Calculated properties

| Compound | Space group | Case | Method | Volume per atom [A^3/atom] | experiment |
|---|---|---|---|---|---|
| In3 La1 | Pm-3m | - | rev-vdW-DF2 | 26.9 | - |
| Ca2Au2Cd3 | C2/m | - | BEEF-vdW | 25.1 | - |
| Ag1 In1 S1 Te1 | Cc | - | HSE06 | 29.1 | - |
| As3 Bi2 Sn1 | I4/mmm | - | r²SCAN+rVV10 | 25.6 | - |
| ordered Si0.125Ge0.875 | P-4m2 | +3% [001] uniaxial strain | MACE-MPA-0 (machine-learned potential) | 23.2 | - |
| C4H5F3O3 | P-1 | P = 1.5 GPa | rVV10 | 8.8 | C4H5F3O3 (P-1) at ambient pressure: volume 9.98 Å³/atom (100 K, diffraction) |
| O8 S2 Si1 | P2_1/c | - | HSE06 | 10.8 | - |
| WPd4 | I4/m | - | HSE06 | 14.7 | - |